Simulation summary

- orthorhombic YAgInSn [#47]: r²SCAN atomic volume 23.2 A^3/atom
- Sn2Ge3Se2Te3 [C2/m]: PET-OMAD-S (machine-learned potential) atomic volume 26.0 A^3/atom
- monoclinic GeCl$_{4}$ [#14]: r2SCAN+rVV10 atomic volume 28.1 A^3/atom; vs measured: volume 29.76 Å³/atom (193 K, diffraction)
- ScTi2In [Ama2]: r²SCAN atomic volume 20.1 A^3/atom
- cubic Cs$_{2}$HgSbCl$_{6}$ [#225]: r2SCAN+rVV10 atomic volume 32.1 A^3/atom
- rhombohedral CsAuF$_{6}$ [#166]: optPBE-vdW atomic volume 18.7 A^3/atom
- orthorhombic CsNdCdTe$_{3}$ [#63]: r2SCAN+rVV10 atomic volume 38.3 A^3/atom; vs measured: volume 38.20 Å³/atom (293 K, diffraction)
- monoclinic Tl$_{2}$Zn$_{3}$RhF$_{12}$ [#12]: r²SCAN atomic volume 16.0 A^3/atom
- BaCu2GeS4 [P3121]: PET-OMat-S (machine-learned potential) atomic volume 22.1 A^3/atom; vs measured: BaCu2GeS4 (P31): volume 21.65 Å³/atom (diffraction)
- rhombohedral Ti$_{2}$RhC [#166]: r²SCAN atomic volume 12.7 A^3/atom
- trigonal AlP$_{3}$O$_{9}$ [#165]: r²SCAN atomic volume 12.3 A^3/atom; vs measured: volume 12.20 Å³/atom (293 K, diffraction)
- orthorhombic TaIr$_{2}$ [#71], no spin: r²SCAN atomic volume 15.3 A^3/atom
- trigonal Y$_{2}$Pt$_{4}$InAl [#164]: r²SCAN atomic volume 19.4 A^3/atom
- monoclinic Ag$_{2}$AuSb$_{4}$ [#12], +0.5% biaxial strain in the (001) plane: r²SCAN atomic volume 25.0 A^3/atom
- tetragonal RbMnTe$_{2}$ [#119]: r2SCAN+rVV10 atomic volume 34.5 A^3/atom
- wurtz-stannite Ag$_{2}$CdSiS$_{4}$: r2SCAN+rVV10 atomic volume 21.9 A^3/atom
- chalcopyrite MgGeP$_{2}$, +3% biaxial strain in the (001) plane: r²SCAN atomic volume 22.3 A^3/atom
- tetragonal Sr$_{2}$MgPd$_{4}$Sb$_{3}$ [#115]: GGA-PBEsol atomic volume 22.3 A^3/atom
- tetragonal SrCu$_{2}$RhN$_{3}$ [#129]: r²SCAN atomic volume 16.4 A^3/atom
- monoclinic Al$_{4}$SiGe$_{3}$P$_{4}$ [#8]: Hartree-Fock atomic volume 21.9 A^3/atom
- Y2SiCrO8 [I-4, No. 82]: GGA-PBEsol atomic volume 11.2 A^3/atom
- monoclinic Li$_{4}$SnSiO$_{6}$ [#5]: r²SCAN atomic volume 8.8 A^3/atom
- monoclinic FeCo$_{3}$Pt$_{2}$ [#10]: r²SCAN atomic volume 12.7 A^3/atom
- hexagonal CaZnOS [#186], +0.75% uniaxial strain along [11-20]: r2SCAN+D3(BJ) atomic volume 17.0 A^3/atom
- monoclinic Ca$_{4}$Pd$_{4}$ZnAg [#12]: GGA-PBEsol atomic volume 20.9 A^3/atom
- monoclinic CsAuP [#12]: r²SCAN atomic volume 30.8 A^3/atom
- tetragonal CuAuSn [#129]: r²SCAN atomic volume 19.4 A^3/atom
- CaAg2 [Imma], -1.5% biaxial strain in the (010) plane: LDA atomic volume 21.1 A^3/atom; vs measured: unstrained CaAg2 (Imma): volume 23.05 Å³/atom (diffraction)
- Cr3As7 [Im-3m]: r²SCAN atomic volume 15.8 A^3/atom
- MgNiAl [Pnma]: r²SCAN atomic volume 15.0 A^3/atom
- monoclinic MgAg$_{2}$SiTe$_{2}$S$_{2}$ [#5]: GGA-PBEsol atomic volume 25.3 A^3/atom
- orthorhombic Na$_{2}$SnS$_{2}$Te [#44]: r²SCAN atomic volume 31.9 A^3/atom